First-principles data

Calculations on C4H10Cl4HfSe2 (P21) with r2SCAN+rVV10 yield an average volume per atom of 15 Å^3/atom. In experiments on it, the volume is 14.99 Å³/atom (120 K, diffraction).
Calculations on In2MoO6 (P321) with r2SCAN+rVV10 yield an average volume per atom of 12 Å^3/atom.
Calculations on CaSiN₂ (Pbca, #61) with r2SCAN+D4 yield an average volume per atom of 12 Å^3/atom. Experiment gives it a volume of 12.11 Å³/atom (150 K, diffraction).
With rVV10, we obtain for Al4Te3SeAt4 (P1) (at 2 GPa) an average volume per atom of 33 Å^3/atom.
Calculations on (H₃O)F (Pnma, #62) with r2SCAN+rVV10 yield an average volume per atom of 7 Å^3/atom. When it is measured, the volume is 8.03 Å³/atom (diffraction).
Calculations on C₁₄H₁₁N₃O₄ (P2₁, #4) with r2SCAN+rVV10 yield an average volume per atom of 9 Å^3/atom.
With r2SCAN+rVV10, we obtain for TlCuAsSe3 (P21/m) an average volume per atom of 24 Å^3/atom.
With GGA-PBEsol, we obtain for Sn₂Ge₅Se₇ (R3̄m, #166) (+1.5% (0001) biaxial strain) an average volume per atom of 23 Å^3/atom.
With CHGNet 0.3.0 (machine-learned potential), we obtain for HfNiAl (P-62m) (-1.2% uniaxial strain along [1-100]) (remark: doubtful: it relaxed to a cell whose proportions differ from the given one's by over 8%) an average volume per atom of 16 Å^3/atom.
With r²SCAN, we obtain for La₂IrO₆ (P2₁/c, #14) an average volume per atom of 15 Å^3/atom.
Calculations on Na₄Rh₃IrS₈ (R3̄m, #166) with r²SCAN yield an average volume per atom of 18 Å^3/atom.
With GGA-PBEsol, we obtain for Ba₂TiPbO₆ (Amm2, #38) an average volume per atom of 14 Å^3/atom.
With GGA-PBEsol, we obtain for Ag₂WO₄ (Fd3̄m, #227) an average volume per atom of 14 Å^3/atom.
With OFR2, we obtain for Hf2TiN3 (P-3m1) an average volume per atom of 11 Å^3/atom.
Calculations on TiNb (P2₁/m, #11) with r²SCAN yield an average volume per atom of 18 Å^3/atom.
Calculations on B₄NP₂As (R3m, #160) with r2SCAN0 yield an average volume per atom of 11 Å^3/atom.
Calculations on TiCo5Ge4 (P4/mmm) with PET-OMat-S (machine-learned potential) yield an average volume per atom of 13 Å^3/atom.
With r²SCAN, we obtain for K2RbBiF6 (R3) (+1% biaxial strain in the (11-20) plane) an average volume per atom of 21 Å^3/atom.
Calculations on CdSnBr₆ (R3̄, #148) with r²SCAN yield an average volume per atom of 30 Å^3/atom.
Calculations on Ag₆Te₂Se (C2/m, #12) with r²SCAN yield an average volume per atom of 24 Å^3/atom.
Calculations on HgBe4Te5 (I-4m2) with r²SCAN yield an average volume per atom of 25 Å^3/atom.
With r²SCAN, we obtain for NiBi₂ (C2/m, #12) (at p = 1 GPa) an average volume per atom of 24 Å^3/atom.
Calculations on W₂TeS₃ (P3m1, #156) with vdW-DF-cx yield an average volume per atom of 19 Å^3/atom.
With r2SCAN+U, we obtain for Mg6VO8 (Fm-3m) an average volume per atom of 10 Å^3/atom.